| Crystal | Symmetry | Case | Functional | Remark | ω_max(Γ) [1/cm] | measured |
|---|---|---|---|---|---|---|
| Al4CuRh3 | P4/mmm | - | hybrid DFT (HSE06) | without LO-TO splitting | 410 | - |
| B2 FeSi | - | +1% equibiaxial strain in (110) | hybrid DFT (HSE06) | without LO-TO splitting | 340 | unstrained FeSi (cubic, P213): highest zone-centre phonon 466 cm⁻¹ (single crystal, 20 K, infrared reflectivity with Kramers-Kronig analysis) |
| Au3Ag2MgLi | C2 | - | DFT-PBEsol | without LO-TO splitting | 300 | - |
| inverse perovskite InTb3N | - | - | DFT (r2SCAN) | without LO-TO splitting | 399 | - |
| BBr3 | P63/m | at 4 GPa | PET-OMAD-S+D3(BJ) (machine-learned potential) | without LO-TO splitting | 809 | - |
| AlGa3Sb3As | Pm | - | DFT-PBEsol | without LO-TO splitting | 330 | - |
| BiLa6O12 | R-3 | - | MACE-MPA-0 (machine-learned potential) | without LO-TO splitting | 566 | - |
| GaInS3 | P2_1/m | - | DFT (LDA) | without LO-TO splitting | 394 | - |
| Ga2MnSe4 | I-4 | - | PET-OMat-S (machine-learned potential) | without LO-TO splitting | 231 | highest zone-centre phonon 255.3 cm⁻¹ (single crystal, 295 K, polarised Raman) |
| CaSrO2 | R-3m | - | DFT-PBEsol | without LO-TO splitting | 447 | - |
| VCu2NaS4 | P-42m | - | MACE-MPA-0 (machine-learned potential) | without LO-TO splitting | 418 | - |
| Hg2Cd3SeS4 | I-4m2 | - | r2SCAN+rVV10 | without LO-TO splitting | 287 | - |
| SnS2 | Fd-3m | - | DFT (r2SCAN) | without LO-TO splitting | 322 | SnS2 (P-3m1): highest zone-centre phonon 339 cm⁻¹ (single crystal, room-temperature far-infrared reflectivity) |
| SrPt3Tl2 | P6/mmm | - | DFT-PBEsol | without LO-TO splitting | 176 | - |
| AlAg7 | P-1 | - | GFN1-xTB (tight binding) | without LO-TO splitting | 175 | - |
| Zn4BeSeTe4 | Imm2 | +1.5% (001) biaxial strain, out-of-plane dimension fixed | DFT (r2SCAN) | without LO-TO splitting | 427 | - |
| W2MoSe6 | P-6m2 | - | r2SCAN+rVV10 | without LO-TO splitting | 355 | - |
| GaIn4P4Sb | Imm2 | at a pressure of 3 GPa | hybrid DFT (HSE06) | without LO-TO splitting | 354 | - |
| Cd4Te3S | Pmm2 | - | r2SCAN+rVV10 | without LO-TO splitting | 259 | - |
| YSH | P63/mmc | +1% biaxial strain in the (11-20) plane | PET-OMat-S (machine-learned potential) | without LO-TO splitting | 1165 | - |
| Rb2U3O8(TeO3)2 | P-1 | - | DFT (r2SCAN) | without LO-TO splitting | 840 | - |
| PbTi3 | P6_3/mmc | - | DFT (r2SCAN) | without LO-TO splitting | 262 | - |
| AuZrBeLi | F-43m | - | PET-OMAD-S+D3(BJ) (machine-learned potential) | without LO-TO splitting | 408 | - |
| Rh2BaAs | R-3m | - | SG4 | without LO-TO splitting | 230 | - |
| BiAlS2 | P2/c | - | PET-OMat-S (machine-learned potential) | without LO-TO splitting | 403 | - |
| ZnCs3Br5 | I4/mcm | - | r2SCAN+rVV10 | without LO-TO splitting | 220 | - |
| TiWO4 | Cmmm | - | r2SCAN+U | has imaginary modes; without LO-TO splitting | 784 | - |
| AuRbC2 | P4/mmm | uniaxial strain ∥ [001]: -4.5%, transverse dimensions constant | DFT (r2SCAN) | without LO-TO splitting | 2206 | unstrained AuRbC2 (P4/mmm): highest zone-centre phonon 1991 cm⁻¹ (powder, Raman) |
| Zr4Mo4Al3Ga | Amm2 | - | PET-OMat-S (machine-learned potential) | without LO-TO splitting | 358 | - |
| La2InFeO6 | R-3 | on the lattice of La2GaFeO6 | DFT-PBEsol | doubtful; without LO-TO splitting | 712 | - |
| AgTi2Zr | P4/mmm | - | EAM (force field) | without LO-TO splitting | 245 | - |
| 2-MnP4 | - | -1% equibiaxial strain in (010) | MACE-MPA-0+D3(BJ) (machine-learned potential) | without LO-TO splitting | 511 | - |